crystal  space group  system  method  result  experiment
Au2AlGaS4  I-4  -  HSE06 hybrid DFT  computed smallest direct gap 1.479 eV  -
Al4P3Sb  R3m  -  HSE06 hybrid DFT  computed smallest direct gap 1.372 eV  -
KLi2BN2  I4/mmm  -  HSEsol  computed smallest direct gap 4.854 eV  -
Al7P2As3Bi2  R3m, rhombohedral  +0.8% biaxial strain in the (0001) plane  HSE06 hybrid DFT  computed smallest direct gap 0.400 eV  -
CaO3  Aea2, orthorhombic  +1% biaxial strain in the (001) plane  HSE06 hybrid DFT  computed smallest direct gap 4.651 eV  -
KMgBiBr6  P312  -  r2SCAN meta-GGA  computed smallest direct gap 3.901 eV  -
SnCa3F2  Cmcm, orthorhombic  at 2 GPa  N12-SX  computed smallest direct gap 1.418 eV  -
ordered MgS0.5Se0.5  R-3m, rhombohedral  -3% biaxial strain in the (0001) plane, other dimensions held  GGA-PBEsol  computed smallest direct gap 2.806 eV  -
YLuK2F8  P4/mmm  -  BEEF-vdW  computed smallest direct gap 6.820 eV  -
ZrOTe  P4/nmm, tetragonal  two-dimensional crystal, 2 layers  HISS+SOC  computed smallest direct gap 1.614 eV; hole mass (harmonic mean over directions) 0.263 m_e  -
ordered Mg0.25Cd0.25Zn0.5Te  R3m, rhombohedral  -  vdW-DF-cx  computed smallest direct gap 0.996 eV  -
C22H18O2  P-1, triclinic  -  DD-PBE0  computed smallest direct gap 4.450 eV  -
BaHN  Pnma, orthorhombic  -  evGW0@r²SCAN  computed smallest direct gap 2.749 eV  -
rock-salt magnesium selenide  Fm-3m, cubic  +4.5% biaxial strain in the (110) plane  DFT-LDA  computed smallest direct gap 1.832 eV  unstrained MgSe (zinc blende, F-43m): band gap = 4.05 eV (300 K)
Ga2Cs2As2O  C2/m, monoclinic  (110) facet, 3.8 Å film  HISS+SOC  computed smallest direct gap 2.276 eV  -
ordered BiIn0.5Ga0.5CO  P3m1, trigonal  -  HSE06 hybrid DFT  computed smallest direct gap 1.671 eV  -
trirutile-type magnesium ditantalate  -  -3% biaxial strain in the (001) plane  HSE06 hybrid DFT  computed smallest direct gap 4.796 eV; hole mass (harmonic mean over directions) 1.679 m_e; energy relative to the unstrained cell 23.71 meV/atom; mean in-plane stress, positive in tension -11.45 GPa  unstrained MgTa2O6 (P42/mnm): band gap = 4.28 eV (absorption edge in optical transmission)
LaC3O6H3  R3m, rhombohedral  -  HSE06 hybrid DFT  computed smallest direct gap 6.162 eV  -
PtBaS3  P6_3/mmc, hexagonal  -  PBE0  computed smallest direct gap 2.503 eV  -
N  C2/m  at 0.5 GPa  HSE06+D3  computed smallest direct gap 9.600 eV  N2 (Pa-3): optical gap = 8.5 eV (film, 6 K, VUV absorption)
C  Fd-3m  -  HSE06 hybrid DFT  computed smallest direct gap 7.031 eV  smallest direct gap = 7.3 eV (diamond, Γ25'v to Γ15c)
FeGe2 (iron digermanide)  P4_2/mnm, tetragonal  -  evGW0@r²SCAN  computed smallest direct gap 0.870 eV  -
InAl2GaAs2Sb2  Pm  -  GW (G0W0@r²SCAN)  computed smallest direct gap 0.866 eV  -
C6H11F6N2P  P21/c  at 2 GPa  DSH  computed smallest direct gap 8.282 eV  -